DFT results

r2SCAN predicts that Mg2SiO4 (Cmc2_1) (at 600 kelvin) has a κ_ph ∥ a of 7.5 W/m·K, a b-direction phonon thermal conductivity k_ph of 3.9 W/m·K and a κ_lat (c axis) of 4.8 W/m·K.
r2SCAN predicts that Cu6GeWS8 (P6_3mc) (at 600 kelvin) has a κ_ph ∥ a of 2.9 W/m·K, a b-direction phonon thermal conductivity k_ph of 2.9 W/m·K and a κ_lat (c axis) of 2.3 W/m·K.
r2SCAN gives CuPtWO6 (Pc) (at 600 kelvin) a κ_L of 4.0 W/m·K, a phonon thermal conductivity of the isotopically pure crystal of 4.0 W/m·K, a lattice thermal conductivity at a grain size of 100 nm of 3.1 W/m·K, a phonon thermal diffusivity D_ph of 1.1 mm²/s, a ρc_v of 3.49 MJ/(m³ K) and a C_v-weighted anharmonic phonon linewidth as % of frequency of 3.2.
r2SCAN+rVV10 gives ordered ZnTe0.5Se0.5 (P3m1) (at 300 kelvin) a κ_L of 11 W/m·K, a phonon thermal conductivity of the isotopically pure crystal of 12 W/m·K, a lattice thermal conductivity at a grain size of 100 nm of 5.8 W/m·K, a phonon thermal diffusivity D_ph of 7.2 mm²/s, a ρc_v of 1.57 MJ/(m³ K) and a C_v-weighted anharmonic phonon linewidth as % of frequency of 1.0.
r2SCAN predicts that beta-FeB (Pnma) (at 600 K) (remark: metallic, and in good metals electrons carry most of the heat; the lattice part leaves out scattering by electrons, so may be too high) has a κ_L of 16 W/m·K, a phonon thermal conductivity of the isotopically pure crystal of 16 W/m·K, a lattice thermal conductivity at a grain size of 100 nm of 12 W/m·K, a phonon thermal diffusivity D_ph of 3.4 mm²/s, a ρc_v of 4.63 MJ/(m³ K) and a C_v-weighted anharmonic phonon linewidth as % of frequency of 1.8.
r2SCAN gives sulvanite Cu3NbS4 (P-43m) (at 300 K) a κ_L of 4.3 W/m·K, a phonon thermal conductivity of the isotopically pure crystal of 4.3 W/m·K, a lattice thermal conductivity at a grain size of 100 nm of 2.5 W/m·K, a phonon thermal diffusivity D_ph of 2.3 mm²/s, a ρc_v of 1.81 MJ/(m³ K) and a C_v-weighted anharmonic phonon linewidth as % of frequency of 2.4. Experiment gives it a thermal conductivity of 2.71 W/(m K) (polycrystal, 323 K, laser flash).
r2SCAN gives Sc3BO6 (Cmc2_1) (at 600 kelvin) a κ_ph ∥ a of 3.4 W/m·K, a b-direction phonon thermal conductivity k_ph of 2.4 W/m·K and a κ_lat (c axis) of 4.4 W/m·K.
r2SCAN predicts that YF3 (Cmcm) (at 300 K) has a κ_L of 6.1 W/m·K, a phonon thermal conductivity of the isotopically pure crystal of 6.1 W/m·K, a lattice thermal conductivity at a grain size of 100 nm of 4.9 W/m·K, a phonon thermal diffusivity D_ph of 2.1 mm²/s, a ρc_v of 2.95 MJ/(m³ K) and a C_v-weighted anharmonic phonon linewidth as % of frequency of 2.6.
r2SCAN predicts that ullmannite-type BiIrTe (at 600 kelvin) has a κ_L of 5.9 W/m·K, a phonon thermal conductivity of the isotopically pure crystal of 5.9 W/m·K, a lattice thermal conductivity at a grain size of 100 nm of 3.7 W/m·K, a phonon thermal diffusivity D_ph of 3.4 mm²/s, a ρc_v of 1.74 MJ/(m³ K) and a C_v-weighted anharmonic phonon linewidth as % of frequency of 0.67.
r2SCAN gives Na5TaO5 (C2/c) (at 600 kelvin) a κ_ph ∥ a of 2.0 W/m·K, a b-direction phonon thermal conductivity k_ph of 1.6 W/m·K and a κ_lat (c axis) of 1.8 W/m·K.
r2SCAN+rVV10 predicts that ordered PtSe1.5S0.5 (P-3m1) (at 300 kelvin) has a κ_ph ∥ a of 48 W/m·K, a b-direction phonon thermal conductivity k_ph of 48 W/m·K and a κ_lat (c axis) of 3.0 W/m·K.
r2SCAN predicts that InB4O7 (Pmn2_1) (at 300 kelvin) has a κ_ph ∥ a of 3.6 W/m·K, a b-direction phonon thermal conductivity k_ph of 8.3 W/m·K and a κ_lat (c axis) of 7.4 W/m·K.
r2SCAN gives rhombohedral HoOF (at 300 kelvin) a κ_L of 6.7 W/m·K, a phonon thermal conductivity of the isotopically pure crystal of 6.7 W/m·K, a lattice thermal conductivity at a grain size of 100 nm of 4.7 W/m·K, a phonon thermal diffusivity D_ph of 2.5 mm²/s, a ρc_v of 2.69 MJ/(m³ K) and a C_v-weighted anharmonic phonon linewidth as % of frequency of 2.9.
r2SCAN+rVV10 predicts that SnP2Se3S3 (R3) (at 300 kelvin) has a κ_L of 3.3 W/m·K, a phonon thermal conductivity of the isotopically pure crystal of 3.4 W/m·K, a lattice thermal conductivity at a grain size of 100 nm of 1.9 W/m·K, a phonon thermal diffusivity D_ph of 2.2 mm²/s, a ρc_v of 1.49 MJ/(m³ K) and a C_v-weighted anharmonic phonon linewidth as % of frequency of 1.4.
r2SCAN gives SrAgP (P63/mmc) (at 300 K) a κ_L of 3.8 W/m·K, a phonon thermal conductivity of the isotopically pure crystal of 3.8 W/m·K, a lattice thermal conductivity at a grain size of 100 nm of 3.0 W/m·K, a phonon thermal diffusivity D_ph of 2.2 mm²/s, a ρc_v of 1.69 MJ/(m³ K) and a C_v-weighted anharmonic phonon linewidth as % of frequency of 1.3.
r2SCAN+U gives CrWF6 (R-3) (at 600 kelvin) a κ_ph ∥ a of 3.8 W/m·K, a b-direction phonon thermal conductivity k_ph of 3.8 W/m·K and a κ_lat (c axis) of 5.2 W/m·K.
r2SCAN+U predicts that FeIn2O4 (I4_1/amd) (at 300 kelvin) has a κ_ph ∥ a of 10 W/m·K, a b-direction phonon thermal conductivity k_ph of 10 W/m·K and a κ_lat (c axis) of 11 W/m·K.
r2SCAN+U predicts that Ba3Hf2VO9 (C2/m) (at 600 kelvin) has a κ_L of 2.9 W/m·K, a phonon thermal conductivity of the isotopically pure crystal of 2.9 W/m·K, a lattice thermal conductivity at a grain size of 100 nm of 2.5 W/m·K, a phonon thermal diffusivity D_ph of 1.0 mm²/s, a ρc_v of 2.84 MJ/(m³ K) and a C_v-weighted anharmonic phonon linewidth as % of frequency of 4.9.
r2SCAN gives orthorhombic CaHfO3 (at 600 kelvin) a κ_L of 2.7 W/m·K, a phonon thermal conductivity of the isotopically pure crystal of 2.7 W/m·K, a lattice thermal conductivity at a grain size of 100 nm of 2.3 W/m·K, a phonon thermal diffusivity D_ph of 0.87 mm²/s, a ρc_v of 3.06 MJ/(m³ K) and a C_v-weighted anharmonic phonon linewidth as % of frequency of 5.6.
r2SCAN+rVV10 predicts that Pb2CdO2Br2 (C2/m) (at 600 kelvin) has a κ_ph ∥ a of 1.2 W/m·K, a b-direction phonon thermal conductivity k_ph of 1.5 W/m·K and a κ_lat (c axis) of 0.78 W/m·K.
r2SCAN+U predicts that AgFeO2 (C2/c) (at 300 kelvin) has a κ_ph ∥ a of 7.1 W/m·K, a b-direction phonon thermal conductivity k_ph of 8.9 W/m·K and a κ_lat (c axis) of 9.7 W/m·K.
r2SCAN+rVV10 predicts that BaCaZnAs2 (Cmc2_1) (at 600 kelvin) has a κ_ph ∥ a of 1.6 W/m·K, a b-direction phonon thermal conductivity k_ph of 0.96 W/m·K and a κ_lat (c axis) of 1.1 W/m·K.
r2SCAN predicts that ordered In0.5Ga0.5N (I-42d) (at 600 kelvin) has a κ_L of 27 W/m·K, a phonon thermal conductivity of the isotopically pure crystal of 27 W/m·K, a lattice thermal conductivity at a grain size of 100 nm of 14 W/m·K, a phonon thermal diffusivity D_ph of 9.4 mm²/s, a ρc_v of 2.86 MJ/(m³ K) and a C_v-weighted anharmonic phonon linewidth as % of frequency of 0.67.
r2SCAN+U gives Ba2FeO4 (P2_1/c) (at 300 kelvin) a κ_L of 1.1 W/m·K, a phonon thermal conductivity of the isotopically pure crystal of 1.1 W/m·K, a lattice thermal conductivity at a grain size of 100 nm of 1.0 W/m·K, a phonon thermal diffusivity D_ph of 0.56 mm²/s, a ρc_v of 2.05 MJ/(m³ K) and a C_v-weighted anharmonic phonon linewidth as % of frequency of 5.1.